* Ti2CrSi6 (C222): r2SCAN meta-GGA volume per atom 13.2 Å^3/atom
* MgZr2Mo (P4/mmm): TM volume per atom 20.2 Å^3/atom
* CdCuSi2P4 (I-4): r2SCAN meta-GGA volume per atom 19.4 Å^3/atom
* Ge5C (P-3m1): DFT (PBEsol) volume per atom 19.0 Å^3/atom
* ordered Ga0.75Al0.125In0.125As0.875Sb0.125 (Cm), uniaxially strained by -0.5% along [001]: DFT (PBEsol) volume per atom 24.2 Å^3/atom
* GaO (gallium monoxide) (Immm), P = 2 GPa: GFN1-xTB (tight binding) (remark: doubtful: it relaxed to a cell whose proportions differ from the given one's by over 8%) volume per atom 14.2 Å^3/atom
* alpha-alane (AlH3), P = 15 GPa: MACE-MPA-0 (machine-learned potential) volume per atom 6.9 Å^3/atom; vs measured: AlH3 (Pnnm) at ambient pressure: volume 9.52 Å³/atom (293 K, diffraction)
* AgCdHgBSe4 (I-4), +3% uniaxial strain along [100]: HSE06 hybrid DFT volume per atom 24.2 Å^3/atom
* Li2ZnGeS4 (Pc): r2SCAN meta-GGA volume per atom 20.1 Å^3/atom; vs measured: volume 19.84 Å³/atom (296 K, diffraction)
* PdSe (palladium(II) selenide) (P4_2/mmc), P = 1.5 GPa: vdW-DF2 volume per atom 24.6 Å^3/atom; vs measured: PdSe (P42/mbc) at ambient pressure: volume 19.50 Å³/atom (153 K, diffraction)
* LaPdSn3 (Pmn2_1): r2SCAN meta-GGA volume per atom 25.9 Å^3/atom
* Ca2Lu3ScO8 (Cm): HSE06 hybrid DFT volume per atom 13.0 Å^3/atom
* PtPdGe4 (P4/mmm): DFT (PBEsol) volume per atom 18.0 Å^3/atom
* BiNbO4 (bismuth niobate) (P2/c): r2SCAN meta-GGA volume per atom 13.2 Å^3/atom; vs measured: BiNbO4 (P-1): volume 13.55 Å³/atom (diffraction)
* VCo3Zn2 (P4/mmm): PET-OMat-S (machine-learned potential) volume per atom 11.9 Å^3/atom
* ordered Nb0.5Ta0.5W2 (Cmmm): PET-OMAD-S (machine-learned potential) volume per atom 16.3 Å^3/atom